First-principles data

We ran GGA-PBEsol on wurtzite ZnTe (P63mc) and found that its Voigt–Reuss–Hill shear modulus is 23.71 GPa, its Young's modulus (Voigt–Reuss–Hill average) is 61.46 GPa, its energy difference ΔE with respect to the zincblende phase is 6.34 meV/atom, its Voigt-Reuss-Hill Poisson ratio ν_VRH is 0.296 and its polycrystalline P-wave velocity is 3.778 km/s. Experiment gives ZnTe (F-43m) a shear modulus of 23.5 GPa, a Young's modulus of 61.1 GPa, a Poisson's ratio of 0.3 and a longitudinal speed of sound of 3.8 km/s (298 K).

When monoclinic BaLu2S4 (P2/m, #10) is calculated with HSE, the calculated min. direct gap is 2.33 eV.

We ran GGA-PBEsol on Cu3Au-type VIr3 and found that its crystal density is 19.08 g cm⁻³, its mean nearest-neighbour (NN) spacing is 2.683 angstrom, its unit-cell parameter a is 3.794 angstrom and its ⟨d_NN⟩ (V site, 12-fold coordination) is 2.683 angstrom. In experiments on it, a = 3.812 Å (diffraction).

When rhombohedral AgNCO (R3m, #160) is calculated with DFT-LDA, the CBM effective mass is 0.61 m_0.

We ran HSE on Cs3SbO4 (I-42m) and found that its calculated min. direct gap is 4.47 eV.

When hexagonal GdPd2Ga3 (P6/mmm, #191) is calculated with r²SCAN, the atomic volume is 17.4 Å³ per atom.

When vacancy-ordered double perovskite Rb2WCl6 is calculated with GGA-PBEsol, the atomic volume is 26.5 Å³ per atom. As measured, Rb2WCl6 (Fm-3m) has a volume of 27.42 Å³/atom (293 K, diffraction).

When Ga30In6N36:(C–Ge) is calculated with HSE06 momentum matrix elements and transition energies, the electron radiative capture coefficient is 3.55 10⁻¹³ cm³/s.

We ran r²SCAN on CsSr2NpO6 (R3m) and found that its crystal density is 5.99 g cm⁻³, its E_hull (compound itself excluded from the hull) is 102 meV/atom and its cohesive energy of the solid is 5.36 eV/atom.

When a two-dimensional structure of orthorhombic GeSe (1 layer) is calculated with rev-vdW-DF2 (remark: doubtful), the cleavage energy is 0.46 J/m².

When fcc Ir (+3.6% uniaxial strain along [001]) is calculated with r²SCAN, the phonon resistivity ρ_ph perpendicular to c at T = 300 K is 5.639 micro-ohm cm, the c-axis resistivity due to electron-phonon scattering at 300 K is 5.319 micro-ohm cm, the λ_e-ph is 0.483 and the mean free path l_e of conduction electrons at 300 K is 7.362 nm. Measurements on unstrained Ir (Fm-3m) find a resistivity of 5.3 μΩ cm (293 K) and an electron–phonon coupling constant of 0.34 (by McMillan's formula, inverted McMillan formula from Tc and the Debye temperature). Measurements on unstrained Ir (fcc, Fm-3m) find a resistivity of 5.3 μΩ cm (273 K).

When tetragonal Mg2TiO4 (P4_122, #91) is calculated with PBE0, the magnetization M is 0.00 μB per atom.

We ran PBE+rVV10L on orthorhombic TaNbN2 (Pmm2, #25) and found that its E_form is -1.22 eV/atom.

We ran PET-OMAD-S (machine-learned potential) on trigonal AuScSe2 (P3m1, #156) (+2.4% biaxial strain in the (11-20) plane, other dimensions held) and found that its minimum optical phonon frequency ω_min at the Γ point (imaginary modes negative) is 57.83 cm-1.

We ran G0W0 with spin-orbit coupling on Sr8H8I5Br3 (P4mm) and found that its calculated band gap is 5.40 eV.

When TaWMoN3 (P3m1) is calculated with GGA-PBEsol, the atomic volume is 10.2 Å³ per atom.